DFT (PBEsol) gives Rh$_{2}$Pd$_{3}$Pt$_{3}$ [No. 21] a θ$_{D}$ from the mean sound velocity of 317.3 K. r2SCAN meta-GGA predicts that Ca$_{2}$ZrTiGe$_{2}$O$_{10}$ [No. 2] (600 K) has a median MFP of heat-carrying phonons of 2.8 nm, a median speed of heat-carrying phonons of 3.1 km/s and a median lifetime of heat-carrying phonons of 0.96 ps. PET-OMat-S (machine-learned potential) predicts that Ti$_{6}$In$_{2}$N [No. 164] (remark: doubtful: the cell is unstable against strain in DFT) has a bulk elastic modulus of 115 GPa. HSE06 hybrid DFT gives BaB$_{12}$H$_{12}$(11$\bar{2}$0) surface [No. 159] (outermost layer a half layer of H, subsurface a half layer of H, a half layer of H, B, BH, B, a half layer of H and B, from the bulk band edges) a VBM depth below vacuum of 8.44 eV. r2SCAN meta-GGA predicts that Na$_{2}$Y$_{2}$SnS$_{6}$ [No. 12] has a hull distance of 46 meV per atom, a cohesive energy of 4.50 eV per atom, a theoretical density of 3.34 g/cc and a ΔH$_{f}$ (incl. SOC) of -1.648 eV per atom. r²SCAN+rVV10 with HSE06 band edges predicts that Immm Sr$_{2}$PdO$_{3}$ (001) covered by P$\bar{4}$m2 AlInAs$_{2}$ (100) [zincblende (110)] has a barrier height for holes going from AlInAs$_{2}$ to Sr$_{2}$PdO$_{3}$ of 1.33 eV and a barrier height for electrons going from Sr$_{2}$PdO$_{3}$ to AlInAs$_{2}$ of 0.70 eV. r²SCAN+U+rVV10 predicts that Mg$_{4}$VO$_{5}$ [No. 87] has a bulk elastic modulus of 174 GPa. r²SCAN and r²SCAN+rVV10 gives defect stannite ZnIn2Se4 [I-42m] an optical dielectric constant of 6.86, an ionic part of the relative permittivity of 3.49, an index of refraction (n) of 2.62, a birefringence Δn of 0.010, a below-gap reflectance of 0.200 and an optical polarizability of 29.7 Å³ per formula unit. When ZnIn2Se4 (I-4) is measured, the electronic permittivity is 6.84 (film, nanostructure, transmittance and reflectance). r²SCAN+rVV10 gives SbTe$_{3}$ [No. 12] an orbital-resolved DOS at E$_{F}$ for Sb 5s (eV⁻¹ per Sb atom) of 0.061, an orbital-resolved DOS at E$_{F}$ for Sb 5p (eV⁻¹ per Sb atom) of 0.37, an orbital-resolved DOS at E$_{F}$ for Te 5s (eV⁻¹ per Te atom) of 0.034 and an orbital-resolved DOS at E$_{F}$ for Te 5p (eV⁻¹ per Te atom) of 0.55. r2SCAN meta-GGA predicts that CrMn$_{2}$AlB$_{4}$ [No. 47] has an E of 330 GPa. r2SCAN meta-GGA gives CuMg4O5 [C2/m] (at 300 K) a frequency below which phonons contribute 50% of κ$_{L}$ in 100 nm grains of 172 cm^-1 and a frequency below which phonons contribute 90% of κ$_{L}$ in 100 nm grains of 400 cm^-1. r²SCAN+rVV10 gives rhombohedral K2Sn2O3 [R-3m] a G-modulus of 26 GPa and an E of 63 GPa.